Simulation summary

trigonal HgGeS (P3m1) / HSE06 / calculated band gap: 1.03 eV
HfSn3O8 (P2/c) / r2SCAN / calculated band gap: 2.84 eV
elpasolite Cs2LiYCl6 / HSE06 / calculated band gap: 6.33 eV [observed: band gap 7.5 eV (estimate from optical spectroscopy)]
Cu2ZrTeSeS (C2/m) / HSE06 / calculated band gap: 0.75 eV
tetragonal CuScOTe (P4/nmm) / mTASK / calculated band gap: 1.20 eV
tetragonal LiZnPSe4 (I-4) / PBEsol / calculated band gap: 1.56 eV
trigonal CoAg3Au3In5 (P3m1) / PBEsol+SOC / calculated band gap: 0.00 eV
ScIr2O6 (P-31m) / HSE06 / calculated band gap: 0.00 eV
tetragonal W5Si3 (I4/mcm), at a pressure of 6 GPa / HSE06 / calculated band gap: 0.00 eV [observed: W5Si3 (I4/mcm) at ambient pressure: band gap 0 eV (a metal, no gap)]
monoclinic LaTaO4 (P21/c) / HSE06 / calculated band gap: 5.00 eV
TiV3N2 (Imma) / vdW-DF-cx / calculated band gap: 0.00 eV
orthorhombic Na2PdO2 (Cmc2_1) / HSE06 / calculated band gap: 3.38 eV
orthorhombic Zr3Co2Sn3 (Cmcm) / r2SCAN / calculated band gap: 0.00 eV
orthorhombic CaPbCu4O6 (Pmm2), m/n superlattice, m = 1, n = 1 / LAK / calculated band gap: 0.00 eV
alpha-quartz SiO2, applied [0001]–[11-20] shear of +1.5% / GLLB-SC / calculated band gap: 9.89 eV [observed: unstrained SiO2 (quartz, P3121): band gap 9.0 eV (approximate)]
K2NiF4-type Rb2MgF4 (I4/mmm) / HSE06 / calculated band gap: 8.60 eV